Computed values

Cu2AlBSe4 (I-4) by r²SCAN => B0 83 GPa
ZrCuSi2 (P4/nmm) by r²SCAN => B0 137 GPa
Al2STe2 (Imm2, orthorhombic) by GGA-PBEsol => B0 25 GPa
Y8MgS4 (I4/m) by r2SCAN+rVV10 => B0 64 GPa
NiAs-type SnPt by r²SCAN => B0 146 GPa
CrLa2CaO6 (P-1, triclinic) by r2SCAN+U => B0 145 GPa
A-La2O3 by r²SCAN => B0 122 GPa; vs experimental value: bulk modulus = 113 GPa (powder, high-pressure equation of state)
Pt3Pd3Mn2 (Pmmm, orthorhombic) by r²SCAN => B0 191 GPa
Co2Lu (Fd-3m, cubic) by LDA => B0 183 GPa
Cu3Se2O6Cl2 (P-1, triclinic) by r²SCAN => B0 38 GPa
MgCaBa3Si2N6 (P-1, triclinic) by r²SCAN => B0 80 GPa
AlFe3Mg2 (R-3m, rhombohedral) by r²SCAN => B0 91 GPa